First-principles data

## Cu2ZnSnSe2S2 (P-421m, tetragonal), superlattice, 2/2 stacking
r2SCAN results
average lattice thermal conductivity at room temperature: 7.266 W m⁻¹ K⁻¹
lattice contribution to the thermal conductivity normal to the c axis at room temperature: 7.764 W m⁻¹ K⁻¹
κL,c(300 K): 6.270 W m⁻¹ K⁻¹
mean κ_lat of the monoisotopic crystal at room temperature: 7.343 W m⁻¹ K⁻¹

## BaAu2SnSe4 (I222, orthorhombic)
r2SCAN results
remark: doubtful
average lattice thermal conductivity at room temperature: 0.638 W m⁻¹ K⁻¹
mean κ_lat of the monoisotopic crystal at room temperature: 0.641 W m⁻¹ K⁻¹

## CaO (calcium oxide) (P63/mmc, hexagonal)
PET-OMat-S+D3(BJ) (machine-learned potential) results
average lattice thermal conductivity at room temperature: 18.88 W m⁻¹ K⁻¹
lattice contribution to the thermal conductivity normal to the c axis at room temperature: 18.41 W m⁻¹ K⁻¹
κL,c(300 K): 19.81 W m⁻¹ K⁻¹
mean κ_lat of the monoisotopic crystal at room temperature: 19.46 W m⁻¹ K⁻¹
measured: CaO (Fm-3m): thermal conductivity 14 W/(m K) (ceramic, pore-free), thermal conductivity 30 W/(m K) (300 K)

## MgZn3O4 (Cmmm, orthorhombic)
PET-MAD-S 1.6 (machine-learned potential) results
average lattice thermal conductivity at room temperature: 9.953 W m⁻¹ K⁻¹
mean κ_lat of the monoisotopic crystal at room temperature: 10.09 W m⁻¹ K⁻¹

## MgCd3Te4 (I-42m, tetragonal)
PET-OMAD-S (machine-learned potential) results
average lattice thermal conductivity at room temperature: 4.441 W m⁻¹ K⁻¹
lattice contribution to the thermal conductivity normal to the c axis at room temperature: 4.527 W m⁻¹ K⁻¹
κL,c(300 K): 4.270 W m⁻¹ K⁻¹
mean κ_lat of the monoisotopic crystal at room temperature: 4.506 W m⁻¹ K⁻¹

## TiGeO4 (I-4m2, tetragonal), -2% (001) biaxial strain
PET-OMAD-S (machine-learned potential) results
average lattice thermal conductivity at room temperature: 15.95 W m⁻¹ K⁻¹
lattice contribution to the thermal conductivity normal to the c axis at room temperature: 18.68 W m⁻¹ K⁻¹
κL,c(300 K): 10.48 W m⁻¹ K⁻¹
mean κ_lat of the monoisotopic crystal at room temperature: 16.15 W m⁻¹ K⁻¹

## InGa3Al3As7 (R3m, rhombohedral)
PET-OMAD-S (machine-learned potential) results
average lattice thermal conductivity at room temperature: 15.36 W m⁻¹ K⁻¹
lattice contribution to the thermal conductivity normal to the c axis at room temperature: 18.05 W m⁻¹ K⁻¹
κL,c(300 K): 9.975 W m⁻¹ K⁻¹
mean κ_lat of the monoisotopic crystal at room temperature: 15.47 W m⁻¹ K⁻¹

## SnGeSi6 (R3m, rhombohedral)
PET-MAD-S 1.6 (machine-learned potential) results
average lattice thermal conductivity at room temperature: 40.03 W m⁻¹ K⁻¹
lattice contribution to the thermal conductivity normal to the c axis at room temperature: 38.17 W m⁻¹ K⁻¹
κL,c(300 K): 43.74 W m⁻¹ K⁻¹
mean κ_lat of the monoisotopic crystal at room temperature: 44.17 W m⁻¹ K⁻¹